Formula, Symmetry, Case, Method, Remark, Result, experimental value
Pd13Te3(100)/As2Se3(010), -, -, r2SCAN+rVV10 with HSE06 band edges, this method failed a lab check: a barrier's change between two metals on one substrate, electron barrier 1.08 eV; hole barrier 0.88 eV, -
LaAlTe2, Pm, -, r2SCAN + spin-orbit coupling, "The undoped crystal's own electrons and holes change the coefficient by 10 μV/K or more up to 10¹⁸ per cm³ at 600 K and up to 10¹⁹ at 900 K, and the second set's often at heavier doping and lower temperature too. Those values hang on the gap, and on giving electrons and holes the same relaxation time. r2SCAN usually makes a gap too narrow. HSE06 gives these bands a gap of 0.56 eV", undoped Seebeck coefficient (300 K) 313 μV/K; undoped Seebeck coefficient (600 K) 152 μV/K; undoped Seebeck coefficient (900 K) 93 μV/K, -
La4SnSe3, I4/mmm, +0.8% axial strain in the [100] direction, r2SCAN+SOC, -, density of states within about 0.2 eV of the Fermi level 0.441 states/eV per atom, -
CrZn2Ga, P4/mmm, -, r2SCAN meta-GGA, -, mean Bader charge (Cr) 0.60 e; mean Bader charge (Zn) -0.13 e; mean Bader charge (Ga) -0.34 e, -
Co11Ni2Pd3, Pm-3m, -, r2SCAN meta-GGA, -, energy of formation 0.12 eV per atom, -
CaZr3N4, P63/mmc, -, r2SCAN meta-GGA, -, daylight through a 10 nm film 84 %; width of hyperbolic range 0.27 eV; mean interband ε2 from 800 to 2500 nm 15, -
HfCo2Au, P4/mmm, -, r2SCAN meta-GGA, -, mean Bader basin volume (Hf) 12.2 Å³; mean Bader basin volume (Co) 12.6 Å³; mean Bader basin volume (Au) 19.2 Å³, -
TiMoAs4, Cm, -, r2SCAN meta-GGA, -, plasma frequency 0.60 eV; rms Fermi velocity 2.55 ×10⁵ m/s; resistivity times mean free path 393 ×10⁻¹⁶ Ω m²; lowest plasma frequency 0.37 eV; highest plasma frequency 0.78 eV; resistivity times mean free path along best axis 272 ×10⁻¹⁶ Ω m², -
BaTm2O4, Pnma, at a temperature of 300 K, r2SCAN meta-GGA, -, lattice thermal conductivity 7.0 W/(m K); isotopically pure lattice thermal conductivity 7.1 W/(m K); lattice thermal conductivity in 100 nm grains 4.6 W/(m K); lattice thermal diffusivity 3.0 mm²/s; isochoric heat capacity 2.35 MJ/(m³ K); heat capacity weighted anharmonic linewidth percent of frequency 2.1, -
TiPtZn, P4mm, -, HISS, -, density of states within about 0.2 eV of the Fermi level 0.545 states/eV per atom, -
NiGe3P4, I-42m, -, r2SCAN meta-GGA, -, rms displacement along one axis at 0 K (Ni) 0.041 Å; rms displacement along one axis at 0 K (Ge) 0.040 Å; rms displacement along one axis at 0 K (P) 0.046 Å, -
Nb2MnAl3, P63/mmc, -, r2SCAN meta-GGA, -, shear modulus 107 GPa; Young's modulus 259 GPa; Poisson ratio 0.21; density 5.73 g/cm³; hydrostatic bulk modulus 147 GPa; universal anisotropy index 0.01, -
Sr4Sb2Se, Pbam, -, HSE06 hybrid DFT, -, computed band gap 1.01 eV, -
HfPtAl, P6_3/mmc, -, HSE06 hybrid DFT, -, energy of formation -1.05 eV per atom, -
LiYPtGe2, I-4m2, -, r2SCAN meta-GGA, -, states at Fermi level with spin-orbit coupling 0.29 per eV per atom, -
PtTe2/WTeSe van der Waals heterostructure, -, -, HSE06 with r2SCAN's spin-orbit shift, -, computed lower sheet's gap 1.49 eV; computed upper sheet's gap 0.646 eV, -
V3Pd13, Amm2, -, r2SCAN meta-GGA, -, volume 14.7 Å³ per atom, -
Ba7SrCu16O16, I-42m, -, r2SCANh, -, net moment 0.00 μB per atom, -
Ba4PdCu, P2/m, -, r2SCAN+rVV10, -, bulk modulus 13 GPa, -
NbMoB, Cmcm, -, r2SCAN meta-GGA, -, resistivity times mean free path along worst axis 14.4 ×10⁻¹⁶ Ω m², -
Ge7Si9, Pm, at 600 K, r2SCAN meta-GGA, -, lattice thermal conductivity (a) 13 W/(m K); lattice thermal conductivity (b) 22 W/(m K); lattice thermal conductivity (c) 15 W/(m K), -
TiSi on 3C-SiC(110), -, -, r2SCAN with HSE06 band edges, this method failed its lab check, electron barrier 0.39 eV; hole barrier 1.84 eV, -
AlB2-type TaB2, P6/mmm, -, r2SCAN0, -, bulk modulus 336 GPa, "bulk modulus = 336.3 GPa (AlB2-type hexagonal, powder, equation of state from high-pressure X-ray diffraction)"
Mg3V2O8, Cmce, (110) surface plane, r2SCAN meta-GGA, -, surface energy 1.03 J/m², -
Pb7SCl12, R-3, -, r2SCAN+rVV10, -, net moment 0.00 μB per atom, -
h-BN, P63/mmc, -, r2SCAN+rVV10, -, bulk modulus 144 GPa, "bulk modulus = 27.4 GPa (hexagonal layered, AA' stacking, 300 K, high-pressure powder XRD in diamond anvil cell)"
TlGaAs2, I-42d, -, r2SCAN+rVV10, -, energy of formation -0.17 eV per atom, -
β-AlF3, -, "Mg_Al, Wyckoff position 4a (0, 0, 0)", r2SCAN with HSE06 band edges, further charges may be stable, zero phonon line (electron capture at charge 0) 6.98 eV; relaxation energy (electron capture at charge 0) 2.20 eV; mean phonon energy (electron capture at charge 0) 58 meV; lower bound on the Huang Rhys factor (electron capture at charge 0) 37.9; classical barrier to nonradiative capture (electron capture at charge 0) 2.60 eV; emission peak if radiative (electron capture at charge 0) 4.78 eV, -
CaPd4Ga6, P-6m2, "Pt_Pd (9-fold site), 1/12 substitution", r2SCAN meta-GGA, -, substitution energy -0.45 eV, -
HNiOCl, P63mc, -, DFT-LDA, -, largest spin moment on one atom 1.494 μB, -
CoNiIr2, I-4m2, -, r2SCAN meta-GGA, -, energy of formation 0.02 eV per atom, -
C12H6MnN2O4, C2/c, -, r2SCAN+rVV10, -, mean on site force constant (Mn) 132 N/m; mean on site force constant (C) 804 N/m; mean on site force constant (O) 412 N/m; mean on site force constant (N) 608 N/m; mean on site force constant (H) 231 N/m, -